compound; space group; system; method; remark; result; lab value
tetragonal MgRh2V; P4/mmm, no. 123; -; r2SCAN meta-GGA; -; ΔHf -0.51 eV atom⁻¹; -
Fe2VSi; Fm-3m; -; r2SCAN meta-GGA; -; "plasma frequency 3.80 eV; RMS Fermi velocity 4.13 ×10⁵ m/s; bulk resistivity × electron mean free path 14.6 ×10⁻¹⁶ Ω m²"; -
ZnHgAs2P2; C2; 1 + 1 superlattice; vdW-DF3-opt2; -; density of states N(E) averaged over approximately EF ± 0.4 eV 0.100 states/eV per atom; -
tetragonal AuNb2Zr2; I4/mmm, no. 139; -; r2SCAN meta-GGA; -; density of states at the Fermi level with spin-orbit coupling 0.81 per eV per atom; -
orthorhombic ordered CdSi0.5Ge0.5N2; P222_1, no. 17; 2 + 2 superlattice; DFT (PBEsol); doubtful; directional harmonic mean hole mass ⟨1/mh*⟩⁻¹ 1.062 mₑ; -
monoclinic C12H10Cl3P; C2/c, no. 15; -; r2SCAN+rVV10 shifted to the HSE06 gap; -; "index of refraction at 589 nm for light polarized perpendicular to the ab-plane 1.80; real part of the refractive index for E ∥ b at 589 nm 1.91; index of refraction along a at a wavelength of 589 nm 1.98"; -
LaIrIn5; P4/mmm; -; r2SCAN meta-GGA; -; high-energy cut-off of the phonon spectrum 23 meV; -
monoclinic PdScTe3; Cm, no. 8; -; r2SCAN+rVV10; -; "mass density 6.68 g/cm3; energy relative to competing phases 22 meV atom⁻¹; cohesive energy per atom 4.11 eV atom⁻¹; density of states at the Fermi level 0.26 per eV per atom"; -
monoclinic Ba2Ga2InSb4; C2/m, no. 12; -; r2SCAN+rVV10; -; "bare conduction-electron plasma energy Ep 2.97 eV; lowest principal unscreened plasma frequency 2.14 eV; energy of the lowest plasmon mode 11.84 eV; percentage of solar radiation absorbed by an opaque slab 51 %; visible transmittance T_vis at a film thickness of 10 nm 24 %; spectral width of the hyperbolic regime 0.00 eV"; -
CdI2-type titanium(IV) telluride; -; -; vdW-DF-cx; -; V/N 25.7 A^3/atom; volume = 26.76 Å³/atom (diffraction)
triclinic Ba2Na2O2S4U; P-1, no. 2; La at the Ba position; r2SCAN with HSE06 band edges; further charges may be stable; 300 K emission peak width (FWHM) for capture of a VBM hole by the 0 charge state 0.42 eV; -
MgCdS2; P4/mmm; on the lattice of MgCdSe2; HSE06 hybrid DFT; -; lowest zone-center optical phonon frequency (negative if imaginary) -43.22 cm⁻¹; -
hexagonal Cl9Rb3Ru2; P6_3/mmc, no. 194; -; r2SCAN+rVV10; -; ΔHf -1.53 eV atom⁻¹; -
ZnGe2F6; C2/c; -; r2SCAN+rVV10 and r2SCAN; -; "frequency of the most intense IR-active phonon 388 cm⁻¹; integrated molar absorption coefficient of the strongest IR band 463 km/mol; total IR intensity 2214 km/mol; largest ωLO among the polar modes 630 cm⁻¹"; -
α-dicobalt silicide; -; Ge at the Co position (site 1 of 2), 1 in 16; HISS; -; "density of states N(E) averaged over approximately EF ± 0.4 eV 0.182 states/eV per atom; electron spin polarization in an energy window around EF 18.26 %; total spin magnetic moment of the cell 15.02 μ_B; maximum local spin moment 1.632 μ_B"; -
tetragonal Cr2NiRu; P4/mmm, no. 123; -; r2SCAN meta-GGA; -; "C_abs/V of a small sphere in water (400–700 nm) 8.4 μm²/μm³; C_abs/V of a small sphere in water (700–1350 nm) 3.6 μm²/μm³"; -
trigonal Ba3N8O6P6; P-3, no. 147; at 300 K; r2SCAN meta-GGA; -; "lattice thermal conductivity 4.2 W/m·K; isotopically pure lattice thermal conductivity 4.2 W/m·K; lattice thermal conductivity κL for 100 nm grains 3.0 W/m·K; thermal diffusivity of the lattice 2.2 mm²/s; isochoric heat capacity Cv 1.96 MJ/(m³ K); specific-heat-weighted anharmonic phonon linewidth in percent of frequency 1.2"; -
rhombohedral Hf2LiO6Sc; R3, no. 146; on the lattice of LiScPb2O6; TASK; -; electron band mass 2.21 mₑ; -
monoclinic AsBiSe3; P2_1/m, no. 11; -; HSE06 + SOC; -; "Seebeck coefficient along the maximum-conductivity direction at zero doping and T = 300 K -171 μV/K; intrinsic S at room temperature along the principal axis with the second-largest σ 226 μV/K; intrinsic S at T = 600 K along the principal axis with the second-largest σ 209 μV/K; intrinsic S at T = 900 K along the principal axis with the second-largest σ 142 μV/K"; -
MoO3(100)/Be2C(111) interface; -; -; r2SCAN+rVV10 with HSE06 band edges; -; "valence band offset Ev(MoO3) − Ev(Be2C) -3.20 eV; conduction band offset Ec(MoO3) − Ec(Be2C) -1.90 eV"; -
tetragonal Nb3Se2; I4/mmm, no. 139; -; rVV10; -; ΔHf -0.56 eV atom⁻¹; -
cubic BCo6Sn2; Fm-3m, no. 225; -; r2SCAN meta-GGA; -; theoretical Eg^SOC 0.00 eV; -
KMnBr3; Pnma; -; r2SCAN+U+rVV10; -; V/N 28.0 A^3/atom; -
trigonal As2O6Pb; P-31m, no. 162; N at the O position, in the growth that favours it most; r2SCAN with HSE06 band edges; -; formation energy (EF = Eg/2) 3.13 eV; -